Simulation summary

B3PW91 gives SrSiN2 in #122 a calculated smallest direct gap of 5.178 eV. Experiment gives SrSiN2 (P21/c) an optical gap of 4.2 eV (roughly, at an unstated temperature).

HSE06 predicts that ordered In0.2Ga0.6Al0.2Sb in #160 (+2% (0001) biaxial strain, out-of-plane dimension fixed) has a calculated smallest direct gap of 0.268 eV.

r²SCAN gives MgTiIrGa in #216 (uniaxial [111] strain of -1%) a calculated smallest direct gap of 1.372 eV.

r2SCANh predicts that Hg2ZnSeTe2 in #156 (at a pressure of 6 GPa) has a calculated smallest direct gap of 0.310 eV.

HSEsol predicts that GeTiO3 in Pm-3m has a calculated smallest direct gap of 3.103 eV and a median energy of the optical transitions of 5.701 eV.

r2SCAN+D3(BJ) predicts that As4S5 in P21/m (at 4 GPa) has a calculated smallest direct gap of 1.927 eV.

LDA gives the (110) surface of SrTcO3 in #12 (slab thickness = 10.4 Å) a calculated smallest direct gap of 0.701 eV.

HSE06 gives Ca2BaTe3 in #164 (keeping the Ca2PbTe3 lattice) a calculated smallest direct gap of 2.901 eV.

HSE12s predicts that ordered Zr0.5Ti0.5S1.75Se0.25 in #8 (at a pressure of 4 GPa) has a calculated smallest direct gap of 0.249 eV.

HSE06 gives the (010) surface of Mg2CdO3 in #9 (slab thickness = 5.0 Å) a calculated smallest direct gap of 3.337 eV.

r²SCAN gives LuGaO3 in #221 a calculated smallest direct gap of 4.357 eV.

TPSSh gives chalcopyrite AgGaS2 in I-42d a calculated smallest direct gap of 1.949 eV. Measurements on it find a band gap of 2.73 eV.